Calculated properties

## IrNiCuAl3 (space group P4mm, no. 99)
r2SCAN meta-GGA results
density of states N(E) averaged over approximately EF ± 0.2 eV: 0.211 states/eV per atom

## Tl2MgF4 (space group I4/mmm, no. 139)
r2SCAN meta-GGA results
r2SCAN-calculated gap in the absence of spin-orbit effects: 4.04 eV

## aluminium arsenide (AlAs), (110) biaxial strain, ε = -0.75%
GGA-PBEsol results
remark: without LO-TO splitting
highest phonon wavenumber at q = 0 (without LO–TO splitting): 360 cm^-1
experimental value: unstrained AlAs (zinc blende, F-43m): highest zone-centre phonon 363 cm⁻¹ (Raman)

## Ti2Ru3As2 (space group R3m), Te on As's site, site 3a at 0 0 0.74, in the growth that favours it most
r2SCAN with HSE06 band edges results
remark: further charges may be stable
defect formation energy of the +1 charge state for EF at the valence band edge: 0.46 eV
defect formation energy of the 0 charge state for EF at the valence band edge: 1.34 eV

## Ti3Pd5 (space group Ibam)
r2SCAN meta-GGA results
average Bader volume of Ti: 9.8 Å^3
average Bader volume of Pd: 18.5 Å^3

## Na7Cr4O8 (space group P-3m1)
r2SCAN meta-GGA results
resistivity–mean free path product: 45.2 10⁻¹⁶ Ω m²
ρ0λ along the optimal transport axis: 30.2 10⁻¹⁶ Ω m²
spin polarization of the current (negative for minority spin): 0.00 %

## SiSeS (space group Cmmm, no. 65), N_S, in the growth regime where the defect forms most readily
r2SCAN+rVV10 with HSE06 band edges results
remark: further charges may be stable
defect formation energy at mid-gap: 2.35 eV

## M-LiTa3O8, O_i
r2SCAN with HSE06 band edges results
transition level ε(+3/+2) measured from the VBM: 0.82 eV
transition level ε(+3/+2) measured down from the CBM: 4.12 eV
transition level ε(+2/+1) measured from the VBM: 1.14 eV
transition level ε(+2/+1) measured down from the CBM: 3.80 eV
transition level ε(+1/0) measured from the VBM: 1.76 eV
transition level ε(+1/0) measured down from the CBM: 3.18 eV

## Zr2Ni2InSb (space group I-42d, no. 122)
GGA-PBEsol results
directional harmonic mean hole mass ⟨1/mh*⟩⁻¹: 0.572 m_0

## CsK2VCl6 (space group R3, no. 146)
r2SCAN+U+rVV10 results
effective DOS Nv (T = 300 K): 1.5e+21 per cm³
energy offset ΔE to the next same-spin valence band: 0.00 eV
separation of the valence-band edges of the two spin channels: 0.90 eV

## amorphous Te0.31Ge0.3Si0.29As0.1
r2SCAN with HSE06's shift results
remark: a learned potential made the glass; this method failed a lab check: Tauc gap, between like materials
calculated Tauc band gap: 0.617 eV

## Sr2ScTaO6 (space group P4/mmm, no. 123), in the Ba2ScTaO6 lattice
HSE06 hybrid DFT results
lowest q = 0 optical phonon frequency ν_opt (minus sign if imaginary): -115.9 cm^-1